Calculated properties

FeGeO3(OH) in Pmn21, no. 31 by r2SCAN+U => volume 8.8 Å3/atom
zinc-blende BP in F-43m, no. 216, -0.75% biaxial strain in the (110) plane by DFT-PBEsol => volume 11.4 Å3/atom [lab value: unstrained BP (F-43m): volume 11.68 Å³/atom (diffraction)]
SrCaSiO4 in Pnma, no. 62 by DFT-r2SCAN => volume 14.6 Å3/atom [lab value: SrCaSiO4 (Pna21): volume 13.21 Å³/atom (diffraction)]
NaAu(IO3)4 in C2, no. 5 by DFT-r2SCAN => volume 16.1 Å3/atom [lab value: NaAu(IO3)4 (P1): volume 15.52 Å³/atom (293 K, diffraction)]
LiCu2TaSe4 in I-42m, no. 121 by vdW-DF-cx => volume 21.8 Å3/atom
zircon-type LuVO4 in I41/amd, at 6 GPa by DFT (LDA) => volume 11.8 Å3/atom [lab value: LuVO4 (I41/amd) at ambient pressure: volume 12.80 Å³/atom (298 K, diffraction)]
zinc-blende CdS by TPSS => volume 26.2 Å3/atom [lab value: volume 24.81 Å³/atom (diffraction)]
ThScPbBi in R3m, no. 160 by DFT-r2SCAN => volume 30.7 Å3/atom
KPbF3 in R3c, no. 161 by r2SCAN+rVV10 => volume 18.6 Å3/atom
YCdGe in P63/mmc, no. 194 by r2SCAN+D3(BJ)-ATM+SOC => volume 21.8 Å3/atom
TaWMoP3 in P3m1, no. 156 by DFT-r2SCAN => volume 14.9 Å3/atom
SnGe in F-43m, -0.8% biaxial strain in the (001) plane by DFT-PBEsol => volume 28.3 Å3/atom
PtSnSb in P213, no. 198 by DFT-r2SCAN => volume 23.2 Å3/atom
zinc-blende InP, +1.5% biaxial strain in the (001) plane by GFN1-xTB (tight binding) => volume 27.0 Å3/atom [lab value: unstrained InP (F-43m): volume 25.41 Å³/atom (diffraction)]
SiH2Te in P21/c, no. 14 by r2SCAN+D4 => volume 19.3 Å3/atom
ReTc2C in P-6m2, no. 187 by DFT-r2SCAN => volume 12.1 Å3/atom
CoCrS2 in R-3m, no. 166 by DFT-PBE => volume 14.4 Å3/atom
Pt in Fm-3m by GFN1-xTB (tight binding) => volume 17.3 Å3/atom [lab value: volume 15.08 Å³/atom (diffraction)]
Ni2NbAl in Fm-3m, no. 225 by DFT-r2SCAN => volume 13.2 Å3/atom
LiAlSi2N4 in Pc, no. 7 by DFT-PBE => volume 9.9 Å3/atom
Cd2SSe in P-4m2, -0.8% biaxial strain in the (001) plane by Stillinger-Weber (force field) => volume 26.0 Å3/atom
ZnC2N3 in C2/m, no. 12 by r2SCAN+rVV10 => volume 17.2 Å3/atom
VF2 in Fm-3m, no. 225 by DFT-PBEsol => volume 11.0 Å3/atom [lab value: VF2 (P42/mnm): volume 12.44 Å³/atom (diffraction)]
Ra2PbMoO6 in I4/m, no. 87 by DFT-r2SCAN => volume 16.6 Å3/atom